Calculated properties

formula, symmetry, case, method, remark, result, experiment
trigonal Mg2CdO3, "P-3m1, trigonal", -, DFT-r2SCAN, -, lattice parameter a 3.080 Å; unit-cell parameter c 7.702 Å; crystal density 5.486 g cm⁻³; average nearest-neighbor distance 2.157 Å; Cd–neighbour distance averaged over the 6 closest atoms 2.325 Å, -
orthorhombic S, "Cmme, orthorhombic", at p = 2 GPa, HSE06+D3, -, lattice parameter a 3.790 Å; unit cell dimension b 9.434 Å; unit-cell parameter c 4.967 Å; crystal density 2.398 g cm⁻³; average nearest-neighbor distance 1.857 Å; shortest S–X distance (X in the first shell) 1.857 Å, "S (rhombic α, Fddd) at ambient pressure: density = 2.07 g/cm³ (293 K)"
monoclinic BaCaC2O6, "P2_1/m, monoclinic", -, DFT-HSE06, -, lattice parameter a 6.565 Å; unit cell dimension b 5.240 Å; unit-cell parameter c 8.177 Å; crystal density 3.647 g cm⁻³; average nearest-neighbor distance 1.526 Å; conventional unit-cell parameter β 105.7 deg, "a = 6.55, b = 5.244, c = 8.109 Å (barytocalcite, monoclinic, single crystal, 293 K, single-crystal XRD, on the paper's own axes), density = 3.7 g/cm³ (barytocalcite)"
monoclinic SrAuSbSe3, "P2_1/m, monoclinic", "Y on the Sr site, 1-in-4 replacement", DFT-r2SCAN, -, "lattice parameter a 8.302 Å; unit cell dimension b 4.042 Å; unit-cell parameter c 9.607 Å; doped-site bond distance d_avg, averaged over the 9 nearest neighbours 3.092 Å; relative change in mean atomic volume -3.060 %", -
monoclinic Ag2HgSnSSe3, "Cm, monoclinic", "Au on the Hg site, 1-in-4 replacement", DFT-r2SCAN, -, "lattice parameter a 8.368 Å; unit cell dimension b 8.463 Å; unit-cell parameter c 7.376 Å; doped-site bond distance d_avg, averaged over the 4 nearest neighbours 2.578 Å; relative change in mean atomic volume -1.136 %", -
trigonal Co6NiTa2V2, "P3m1, trigonal", -, DFT-r2SCAN, -, lattice parameter a 3.977 Å; unit-cell parameter c 9.839 Å; crystal density 10.79 g cm⁻³; average nearest-neighbor distance 2.366 Å; shortest Co–X distance (X in the first shell) 2.295 Å; longest Co bond length in the first coordination shell 2.747 Å, -
monoclinic PbCdSn2Te4, "P2/m, monoclinic", -, DFT-r2SCAN, -, lattice parameter a 7.732 Å; unit cell dimension b 4.496 Å; unit-cell parameter c 7.788 Å; crystal density 6.948 g cm⁻³; average nearest-neighbor distance 3.142 Å; conventional unit-cell parameter β 109.5 deg, -
monoclinic Cu2S, "C2/m, monoclinic", -, rVV10, doubtful, lattice parameter a 7.218 Å; unit cell dimension b 3.879 Å; unit-cell parameter c 6.633 Å; Cu–neighbour distance averaged over the 6 closest atoms 2.496 Å, -
monoclinic Co3Cu2, "Cm, monoclinic", "Au on the Cu site (next to 10 Co and 2 Cu), 1-in-12 replacement", DFT-r2SCAN, -, "lattice parameter a 9.375 Å; unit cell dimension b 2.497 Å; unit-cell parameter c 9.705 Å; doped-site bond distance d_avg, averaged over the 12 nearest neighbours 2.578 Å; relative change in mean atomic volume 2.115 %", -
monoclinic W5Mo, "C2/m, monoclinic", -, DFT-r2SCAN, -, lattice parameter a 10.02 Å; unit cell dimension b 3.172 Å; unit-cell parameter c 6.344 Å; crystal density 17.64 g cm⁻³; average nearest-neighbor distance 2.744 Å; conventional unit-cell parameter β 108.5 deg, -
MgHgZn2Te4, Fmm2, -, DFT-HSE06, -, lattice parameter a 8.903 Å; unit cell dimension b 8.905 Å; unit-cell parameter c 12.78 Å; crystal density 5.680 g cm⁻³; average nearest-neighbor distance 2.710 Å; Hg–neighbour distance averaged over the 4 closest atoms 2.829 Å, -
orthorhombic Sr2Bi2O5, "Pnma, orthorhombic", -, r²SCAN+D4, -, lattice parameter a 14.287 Å; unit cell dimension b 6.171 Å; unit-cell parameter c 7.638 Å, "a = 14.293, b = 6.172, c = 7.651 Å (XRD, on the paper's own axes)"
monoclinic Ba2BiNbO6, "C2/m, monoclinic", -, DFT-r2SCAN, -, lattice parameter a 10.46 Å; unit cell dimension b 6.044 Å; unit-cell parameter c 6.111 Å, -
monoclinic Y4SiO8, "C2/m, monoclinic", at p = 1.5 GPa, DFT-r2SCAN, -, lattice parameter a 13.66 Å; unit cell dimension b 3.318 Å; unit-cell parameter c 9.802 Å; crystal density 4.832 g cm⁻³; average nearest-neighbor distance 2.021 Å; shortest Y–X distance (X in the first shell) 2.121 Å, -
orthorhombic GeS2, "Fdd2, orthorhombic", -, DFT-r2SCAN, doubtful: two programs disagree under PBEsol, lattice parameter a 11.18 Å; unit-cell parameter c 7.934 Å, "a = 11.66, b = 22.34, c = 6.86 Å (diffraction, on the paper's own axes)"
MnFe2Ge, P4/mmm, -, DFT-PBEsol, -, lattice parameter a 3.582 Å; unit-cell parameter c 3.611 Å; crystal density 8.572 g cm⁻³; average nearest-neighbor distance 2.533 Å; Ge–neighbour distance averaged over the 12 closest atoms 2.540 Å, -
orthorhombic Nb5Bi, "Cmmm, orthorhombic", -, DFT-r2SCAN, -, lattice parameter a 4.645 Å; unit cell dimension b 13.87 Å; unit-cell parameter c 3.542 Å; crystal density 9.802 g cm⁻³; average nearest-neighbor distance 2.868 Å; Nb–neighbour distance averaged over the 8 closest atoms 2.909 Å, -
Ca5LaN4, C2/m, -, DFT-r2SCAN, -, lattice parameter a 15.61 Å; unit cell dimension b 3.634 Å; unit-cell parameter c 7.395 Å; crystal density 3.198 g cm⁻³; average nearest-neighbor distance 2.437 Å; conventional unit-cell parameter β 101.9 deg, -
cubic ZrIrCuAl, "F-43m, cubic", -, DFT-r2SCAN, -, lattice parameter a 6.287 Å; crystal density 9.994 g cm⁻³; average nearest-neighbor distance 2.723 Å; Al–neighbour distance averaged over the 8 closest atoms 2.723 Å, -
monoclinic Al6AsP5, "Cm, monoclinic", "S on the P site (site 2 of 3), 1-in-15 replacement", DFT-r2SCAN, -, "lattice parameter a 6.716 Å; unit cell dimension b 11.69 Å; unit-cell parameter c 6.714 Å; doped-site bond distance d_avg, averaged over the 4 nearest neighbours 2.437 Å; relative change in mean atomic volume -0.542 %", -
rhombohedral GaP, "R-3m, rhombohedral", -, DFT-PBEsol, -, lattice parameter a 3.828 Å; unit-cell parameter c 19.07 Å; crystal density 4.147 g cm⁻³; average nearest-neighbor distance 2.286 Å; shortest P–X distance (X in the first shell) 2.203 Å; longest P bond length in the first coordination shell 2.368 Å, "GaP (zincblende, F-43m): density = 4138 kg/m³ (298 K)"
cubic AlV4S8, "F-43m, cubic", -, SCAN, -, lattice parameter a 9.679 Å, a = 9.656 Å (X-ray powder diffraction)
tetragonal Ta6Mo, "I4/mmm, tetragonal", at p = 3 GPa, DFT-r2SCAN, -, lattice parameter a 3.253 Å; unit-cell parameter c 23.11 Å; crystal density 16.05 g cm⁻³; average nearest-neighbor distance 2.815 Å; shortest Ta–X distance (X in the first shell) 2.780 Å; longest Ta bond length in the first coordination shell 3.383 Å, -
monoclinic Sc6AsP2Sb3, "C2/m, monoclinic", (010)-plane biaxial strain: -0.5%, DFT-r2SCAN, -, lattice parameter a 6.792 Å; unit cell dimension b 11.86 Å; unit-cell parameter c 6.949 Å; crystal density 4.844 g cm⁻³; average nearest-neighbor distance 2.742 Å; shortest P–X distance (X in the first shell) 2.686 Å, -